Within r2SCAN+U, WO3 (tungstic oxide) [No. 113] is found to have a volume of 14.3 Å³/atom. Measurements on WO3 (P21/c) find a volume of 13.24 Å³/atom (diffraction).